## Mo$_{3}$SSe$_{4}$Te in Cm, monoclinic
r2SCAN meta-GGA results
calculated direct gap E$_{g}$,dir: 1.463 eV

## T2 phase W$_{5}$SiB$_{2}$
r2SCAN meta-GGA results
ε$_{2}$^inter(0.5 eV): 155
ε$_{2}$^inter(0.75 eV): 83
ε$_{2}$^inter(1 eV): 49
ε$_{2}$^inter(1.25 eV): 39
ε$_{2}$^inter(1.5 eV): 31
ε$_{2}$^inter(2 eV): 18

## MoMnInC in P$\bar{3}$m1, trigonal
r2SCAN meta-GGA results
net magnetization: 0.60 Bohr magnetons per atom

## Cs$_{2}$HfTe$_{3}$ in Cmcm, orthorhombic
HSE06 hybrid DFT results
calculated direct band gap: 1.59 eV
calculated electronic band gap E$_{g}$ with SOC included: 1.51 eV
calculated E$_{g}$^dir (with SOC): 1.51 eV

## SrFe$_{2}$Ge$_{2}$ in C2/m, monoclinic
r2SCAN meta-GGA results
shear modulus: 47.6 GPa
Young's modulus E: 116 GPa
Poisson's ratio ν: 0.22
volumetric mass density: 6.13 g/cm3
hydrostatic bulk modulus: 67.4 GPa
universal anisotropy factor A$_{U}$: 0.57

## Na$_{2}$Mg$_{2}$IO$_{6}$ in C2/m, monoclinic
r2SCAN meta-GGA results
total spin moment (SOC included): 0.99 μB per formula unit

## BaGe$_{2}$ in Pnma, orthorhombic, at 300 K
r2SCAN meta-GGA results
cutoff frequency for 50% of the phonon heat transport in 100 nm grains: 36 cm-1
cutoff frequency for 90% of the phonon heat transport in 100 nm grains: 70 cm-1

## Sr$_{3}$Au$_{2}$ in P4/mbm, tetragonal
r2SCAN meta-GGA results
E$_{f}$: -0.67 eV/atom

## YScPt$_{2}$ in Amm2, orthorhombic
r2SCAN meta-GGA results
V$_{zz}$(Y): -0.97 ×10²¹ V/m²
V$_{zz}$(Sc): -0.24 ×10²¹ V/m²
asymmetry parameter η of the Sc EFG tensor: 0.35
modulus of the scandium nuclear quadrupole coupling e²Qq/h: 1.25 MHz
highest nuclear quadrupole resonance frequency of scandium: 0.265 MHz

## NpRu2Si2 in I4/mmm
rMS-RPBEl results
mean atomic volume: 16.3 A^3/atom
measured: volume 16.33 Å³/atom (diffraction)

## HfMnPt$_{6}$ in P4/mmm, tetragonal
r2SCAN meta-GGA results
ρ × λ (worst axis): 13.6 ×10⁻¹⁶ Ω m²
spin polarisation of the current: 7 %

## Sr$_{3}$AlO$_{4}$F in I4/mcm, tetragonal
HSE06 hybrid DFT results
high-frequency dielectric constant ε$_{∞}$: 3.09
refractive index (RI): 1.76
birefringence Δn: 0.006
normal-incidence reflectivity from ε$_{∞}$: 0.075
clamped-ion polarisability: 12.5 Å³ per formula unit

## Nd$_{2}$(C$_{2}$O$_{4}$)(HPO$_{3}$)$_{2}$·4H$_{2}$O in P$\bar{1}$, triclinic
r2SCAN meta-GGA results
C44: 15.3 GPa
C55: 14.0 GPa
C66: 21.9 GPa
C14: -0.8 GPa
C15: 6.6 GPa
C16: -8.2 GPa

## Y$_{2}$MgPt$_{2}$ in Immm, orthorhombic
r2SCAN meta-GGA results
shear modulus: 37.5 GPa
Young's modulus E: 100 GPa
Poisson's ratio ν: 0.34
volumetric mass density: 9.14 g/cm3
hydrostatic bulk modulus: 103 GPa
universal anisotropy factor A$_{U}$: 0.47

## Y$_{8}$CTe$_{3}$S$_{3}$ in R$\bar{3}$m, rhombohedral
r2SCAN+rVV10 results
V$_{zz}$(C): -0.05 ×10²¹ V/m²
asymmetry parameter η of the C EFG tensor: 0.00
V$_{zz}$(Te): 7.32 ×10²¹ V/m²
asymmetry parameter η of the Te EFG tensor: 0.38
V$_{zz}$(S): 0.70 ×10²¹ V/m²
asymmetry parameter η of the S EFG tensor: 0.67

## Cs$_{5}$NpO$_{5}$ in C2/m, monoclinic
r2SCAN+rVV10 results
modulus of the Np atomic spin moment with SO coupling: 0.93 Bohr magnetons

## Cd2Ge2As3P in C2
HSE06 hybrid DFT results
calculated direct gap E$_{g}$,dir: 0.761 eV

## Cs$_{2}$Na$_{2}$Mg$_{4}$SbAs$_{3}$ in I4mm, tetragonal
optPBE-vdW results
electron effective mass m*: 0.13 mₑ

## P_Si at the NiSi(100)/Si(111) interface, 0.65×10¹⁴ per cm²
r2SCAN meta-GGA results
remark: an idealized interface; this method failed its lab check
Schottky barrier height change for electrons relative to the clean interface: -0.02 eV

## Mn$_{2}$Pd$_{8}$Al in C2/m, monoclinic
r2SCAN meta-GGA results
largest magnetic moment from the spin density integrated over an atomic sphere: 4.13 Bohr magnetons

## half-Heusler DyPdBi, tin atom occupying a bismuth lattice site (SnBi)
HSE06 hybrid DFT results
remark: 4f levels left out
(0/-1) level relative to the valence band maximum: 0.00 eV
(0/-1) level's depth below the conduction band minimum: 0.24 eV

## YOBr in R$\bar{3}$m, rhombohedral
r2SCAN+rVV10 results
ΔE$_{hull}$: 20 meV/atom
E$_{coh}$ per atom: 6.14 eV/atom
volumetric mass density: 4.92 g/cm3

## monoclinic Ca3La2PuN6 in C2/m
r2SCAN meta-GGA results
mean atomic volume: 16.1 A^3/atom

## YCo$_{2}$B$_{2}$C in I4/mmm, tetragonal
r2SCAN meta-GGA results
mean Bader charge on yttrium atoms: 1.86 e
mean Bader charge on cobalt atoms: -0.04 e
mean Bader charge on boron atoms: 0.35 e
mean Bader charge on carbon atoms: -2.49 e

## K$_{3}$DyOs$_{2}$O$_{9}$ in P$\bar{3}$m1, trigonal, Os-189 Mossbauer data
r2SCAN meta-GGA results
Os isomer shift relative to a ¹⁸⁹Ir source: -0.83 mm/s

## PtGe$_{2}$(101)/AgAlSe$_{2}$(101)
r2SCAN+rVV10 results
shortest distance across the interface: 2.46 Å
interface dipole: -0.39 eV

## NiMnF6 in R-3, at 300 K
r2SCAN+U results
cutoff frequency for 50% of the phonon heat transport in 100 nm grains: 82 cm-1
cutoff frequency for 90% of the phonon heat transport in 100 nm grains: 199 cm-1

## Y$_{2}$MgPd$_{9}$ in P4/mmm, tetragonal
r2SCAN meta-GGA results
unscreened Drude plasma frequency ħω_p: 4.17 eV
lowest bare plasma energy over all polarisations: 3.50 eV
position of the lowest plasmon resonance: 9.06 eV
absorptance averaged over the solar spectrum in the opaque limit: 46 %
luminous transmittance of a 10 nm thick film: 20 %
width of the energy range where the principal components of Re ε differ in sign: 0.00 eV

## C10H10O4 in P-1
HSE06 hybrid DFT results
calculated direct band gap: 4.51 eV
calculated electronic band gap E$_{g}$ with SOC included: 4.49 eV

## Y$_{3}$SBr$_{7}$ in P3m1, trigonal
r2SCAN+rVV10 results
E$_{f}$: -2.15 eV/atom

## Ta3Ni20B6 in Fm-3m
r2SCAN meta-GGA results
shear modulus: 106 GPa
Young's modulus E: 280 GPa
Poisson's ratio ν: 0.32
volumetric mass density: 10.2 g/cm3
hydrostatic bulk modulus: 265 GPa
universal anisotropy factor A$_{U}$: 0.00

## Ga$_{4}$BAs$_{4}$Sb in R3m, rhombohedral
PET-MAD-S 1.6 (machine-learned potential) results
bulk modulus B$_{0}$: 68 GPa